{"formula": "Li2Mg[B6O7(OH)6]2·2H2O", "sg": "P-1, No. 2", "xc": "r2SCAN+rVV10", "C11 [GPa]": 83.1, "C12 [GPa]": 31.5, "C13 [GPa]": 27.9, "C22 [GPa]": 70.3, "C23 [GPa]": 17.1, "C33 [GPa]": 50.1}
{"formula": "Al9O12(NO2)F2", "sg": "P-1, No. 2", "xc": "HSE", "calculated minimum direct energy gap [eV]": 4.65}
{"formula": "CsHoCdTe3", "sg": "Cmcm, No. 63", "case": "praseodymium on the cadmium site", "xc": "r2SCAN+rVV10 with HSE06 band edges", "non-4f unpaired-electron count for net charge +1": 0.00, "non-4f unpaired-electron count for net charge 0": 1, "non-4f unpaired-electron count for net charge -1": 0.00}
{"formula": "non-crystalline Ta0.58Ge0.25Zn0.09Al0.08O2.16", "xc": "r2SCAN+rVV10", "remark": "a learned potential made the glass; this method failed its lab check; its conductivities tend to be low", "κAF at 100 K [W/mK]": 0.354, "κAF at 150 K [W/mK]": 0.469, "κAF at 200 K [W/mK]": 0.549, "κAF at 250 K [W/mK]": 0.608, "κAF at 400 K [W/mK]": 0.711, "κAF at 500 K [W/mK]": 0.747}
{"formula": "CdPtSn2O6", "sg": "Cmmm, No. 65", "case": "-1.5% uniaxial deformation along [001]", "xc": "r²SCAN", "remark": "without LO-TO splitting", "highest optical phonon frequency at Γ [cm^-1]": 730}
{"formula": "tellurantimony (antimony(III) telluride)", "xc": "r2SCAN+rVV10", "energy above hull (E_hull) [meV/atom]": 0.0, "atomization energy per atom [eV/atom]": 2.75, "mass density [g cm⁻³]": 6.33, "energy of formation including the spin-orbit interaction [eV/atom]": -0.125, "experimental value": "cohesive energy = 2.53 eV per atom (heats of formation), density = 6.44 g/cm³ (298 K), formation enthalpy = -0.122 eV per atom (at 298 K, by electromotive force measurements)"}
{"formula": "CdSe(110) (F-43m) on ZnTe(110) (F-43m)", "xc": "r2SCAN+rVV10 with HSE06 band edges", "conduction band offset (film relative to the substrate) [eV]": -1.46, "experimental value": "the interface of ZnTe with CdSe: conduction band offset = 1.35 eV (ZnTe's edge is the higher, film)"}
{"formula": "TiMnRu2", "sg": "Fm-3m", "xc": "r²SCAN", "bare intraband plasma frequency ħω_p [eV]": 3.65, "energy of the lowest-lying plasmon [eV]": 10.22, "absorptance averaged over the solar spectrum in the opaque limit [%]": 38, "T_lum (film thickness 10 nm) [%]": 14, "average interband contribution to Im(ε) in the 800–2500 nm range": 54}
{"formula": "ScHf2Al2", "sg": "P4/mbm, No. 127", "xc": "r²SCAN", "electron occupation of the 3d subshell per scandium atom": 1.7, "DOS-weighted average of E − EF over occupied Sc 3d states [eV]": -1.03, "electron occupation of the 5d subshell per hafnium atom": 3.2, "DOS-weighted average of E − EF over occupied Hf 5d states [eV]": -1.55, "electron occupation of the 3p subshell per aluminum atom": 2.4, "DOS-weighted average of E − EF over occupied Al 3p states [eV]": -2.42}
{"formula": "ordered Rb0.5K0.5CO", "sg": "Cmcm, No. 63", "xc": "HSE", "remark": "doubtful: the cell and its end members may not have kept one structure", "ΔH_mix relative to KCO (I4/mmm) and RbCO (I4/mmm) [meV/atom]": 5.366}
{"formula": "SrMg(SO4)2", "sg": "R-3, No. 148", "case": "300 K", "xc": "r²SCAN", "κL ∥ a (within one 100 nm grain) [W/mK]": 2.1, "κL along b in a single 100 nm grain [W/mK]": 2.1, "c-axis lattice thermal conductivity of a single 100 nm grain [W/mK]": 1.3}
{"formula": "BaCu2Sn", "sg": "R-3m, No. 166", "xc": "SevenNet-0 (machine-learned potential)", "average volume per atom [Å3/atom]": 25.2}
{"formula": "C20H20O6", "sg": "P-1, No. 2", "xc": "r2SCAN+rVV10", "energy above hull (E_hull) [meV/atom]": 201, "atomization energy per atom [eV/atom]": 5.01, "mass density [g cm⁻³]": 1.43}
{"formula": "Cd2GeSiP4", "sg": "I-4", "xc": "DD-r2SCANH with spin-orbit coupling", "energy by which the lowest direct gap exceeds the band gap with the DD-r2SCANH functional [eV]": 0.04}
{"formula": "HfMoP", "sg": "P-62m, No. 189", "xc": "r²SCAN", "Fermi-level DOS including spin-orbit effects [per eV per atom]": 0.33}
{"formula": "ordered Sr0.5Ca0.5Cu2Ge", "sg": "P-6m2, No. 187", "xc": "r²SCAN", "spectral reflectance R(λ) at 450 nm [%]": 42, "spectral reflectance R(λ) at 550 nm [%]": 48, "spectral reflectance R(λ) at 633 nm [%]": 57, "spectral reflectance R(λ) at 650 nm [%]": 59}